crystal; space group; system; theory; cell volume per atom [Å³ per atom]; experiment
Sr2HgO2Cl2; C2/m; -; DFT (PBEsol); 21.6; -
InSb2Sn; R-3m, #166; -; DFT (r2SCAN); 28.6; -
Ac5Ge8; Fdd2, #43; -; hybrid DFT (HSE06); 28.0; -
GaGdO12Rb2Si4; C2/c, #15; -; DFT (r2SCAN); 15.4; volume = 15.41 Å³/atom (293 K, diffraction)
AgF4Pd; C2/m, #12; -; DFT (r2SCAN); 14.8; -
Sr2SiN2; Cmce; -; DFT (r2SCAN); 18.2; -
Ga2SSe; R3m, #160; R3m-ordered, unlike-pair fraction 50%; rev-vdW-DF2; 23.5; -
C14H12Ag2N2O4; C2/c, #15; -; r²SCAN+rVV10; 9.7; -
Ba5Ga2In; I4/mcm, #140; -; DFT (r2SCAN); 42.5; -
Ca2F2Na2SeTe; P4mm, #99; -; HISS; 21.0; -
Ca9Mn2N8; Cm, #8; -; DFT (r2SCAN); 16.9; -
Au5CaSi2; Immm, #71; uniaxially strained by -0.5% along [010]; hybrid DFT (HSE06); 19.1; -
Co4Fe3Si; I4/mmm, #139; -; DFT (r2SCAN); 11.2; -
BeMgO4Si; Pnma, #62; -; DFT (r2SCAN); 9.7; -
Ti5Si3 (pentatitanium trisilicide); P63/mcm, #193; -; PET-OMATPES (a learned potential that was trained on r²SCAN), at its own relaxed structure and not DFT's; 15.3; volume = 15.57 Å³/atom (diffraction)
Ga7InN8; P3m1, #156; -; hybrid DFT (HSE06); 11.7; -
Ga2Te3; I41md; -1.5% biaxial strain in the (001) plane; DFT (PBEsol); 33.6; -
K2PbSc2O6; C2/m; -; DFT (r2SCAN); 15.5; -
As2BaCu4; R-3m, #166; -; DFT (r2SCAN); 17.9; volume = 18.09 Å³/atom (diffraction)
tolbachite (copper(II) chloride); C2/m, #12; -; r²SCAN+rVV10; 21.2; volume = 21.92 Å³/atom (diffraction)
Ag2O (silver(I) oxide); R-3m, #166; +1.2% (0001) biaxial strain; SOGGA11; 15.2; unstrained Ag2O (Pn-3m): volume = 17.50 Å³/atom (diffraction)
O4PtSrZn; P2/m, #10; -; DFT (r2SCAN); 13.8; -
Nb4NiPd3Ta4; I4mm, #107; -; DFT (PBEsol); 16.2; -
BaP2RhRu; I-4m2, #119; -; MACE-MPA-0 (machine-learned potential); 20.3; -